First-principles data

- azurite Cu3(CO3)2(OH)2: r2SCAN+U average net Bader charge per Cu atom 1.27 e, average net Bader charge per H atom 0.63 e, average net Bader charge per C atom 2.38 e, average net Bader charge per O atom -1.23 e
- Sr3Ag2Al9 (Immm, No. 71): DFT-r2SCAN imaginary part of the interband dielectric function at 0.5 eV 46, imaginary part of the interband dielectric function at 0.75 eV 40, imaginary part of the interband dielectric function at 1 eV 35, imaginary part of the interband dielectric function at 1.25 eV 42, imaginary part of the interband dielectric function at 1.5 eV 40, imaginary part of the interband dielectric function at 2 eV 26
- LaSbS3 (P21/c): r2SCAN and r2SCAN+rVV10 highest polar LO phonon frequency 369 1/cm
- LiTaO3 (lithium tantalate) (R-3c, No. 167): r2SCAN+rVV10 mean atomic volume 10.5 Å³/atom; vs experiment: LiTaO3 (R3c): volume 10.57 Å³/atom (293 K, diffraction)
- K2Pb3Cl8 (C2/m, No. 12): r2SCAN+rVV10 shifted to the HSE06 gap refractive index at 589 nm for light polarized at 9° to a 1.85, n (λ = 589 nm, E nearly ⊥ ab) 1.86, n (E ∥ b, λ = 589 nm) 1.87
- MgAg3Zn8 (P3m1): DFT-r2SCAN CIELAB lightness L* 87, a* -2, b* -3, CIELAB chroma C* 3
- TlEuMo2O8 (101) (P4/nnc, No. 126), top layer half a layer of Tl, then O, from the bulk band edges: DFT-r2SCAN conduction band minimum below the vacuum level 7.17 eV
- CaIrZn2 (101) (Pnma, No. 62): DFT-r2SCAN (remark: on (101), next to Ir) r2SCAN E_act for CH4_ads dissociation 0.92 eV, ΔE‡_diss from CH4(g) (r²SCAN) 0.733 eV, CH4 dissociated-state energy with the fragments next to each other (r2SCAN meta-GGA) 0.15 eV, energy of the CH4 dissociation transition state with the r2SCAN functional 0.73 eV